Experimental results

- ZnIn2S4 (P63mc, 14 atoms per cell, diffraction): unit cell volume (lab-measured) 316.8 Å³, or 22.63 Å³ per atom
- CoSb3 (skutterudite, Im-3, Z = 8, 298 K): unit cell volume (lab-measured) 738.4 Å³, or 23.07 Å³ per atom
- YbS (cubic, Fm-3m, 8 atoms per cell): unit cell volume (lab-measured) 184.8 Å³, or 23.10 Å³ per atom
- MgFe2O4 (cubic, Fd-3m, 56 atoms per cell): unit cell volume (lab-measured) 584.3 Å³, or 10.43 Å³ per atom
- Na3Bi (Na3As type, P63/mmc, 8 atoms per cell): unit cell volume (lab-measured) 248.2 Å³, or 31.02 Å³ per atom
- NdS (Fm-3m, Z = 4, diffraction): unit cell volume (lab-measured) 185.3 Å³, or 23.16 Å³ per atom
- BaFe12O19 (M-type hexagonal, P63/mmc, Z = 2): unit cell volume (lab-measured) 697.4 Å³, or 10.90 Å³ per atom
- BaZnBi2 (I4/mmm, 16 atoms per cell, X-ray diffraction): unit cell volume (lab-measured) 519.4 Å³, or 32.46 Å³ per atom
- Co (fcc, Fm-3m, 4 atoms per cell, 298 K): unit cell volume (lab-measured) 44.36 Å³, or 11.09 Å³ per atom
- RbTiAsO5 (Pna21, 64 atoms per cell, 295 K, diffraction): unit cell volume (lab-measured) 953.2 Å³, or 14.89 Å³ per atom
- Na2MoSeO6 (P213, 40 atoms per cell, diffraction): unit cell volume (lab-measured) 587.4 Å³, or 14.69 Å³ per atom
- Au (P63/mmc, 2 atoms per cell, diffraction): unit cell volume (lab-measured) 35.54 Å³, or 17.77 Å³ per atom